Simulation summary

According to BLYP, α-manganous sulfide has an E_f of -0.57 eV/atom. When it is measured, the formation enthalpy is -214 kJ/mol (298 K, thermochemical tables).
At the r²SCAN+rVV10 level, YPmTl2Se4 [P2/m, monoclinic] shows an electron mass parallel to the a-axis of 0.52 m₀, an electron effective mass along the b axis of 0.67 m₀ and an effective mass of electrons along the ab-plane normal of 6.4 m₀.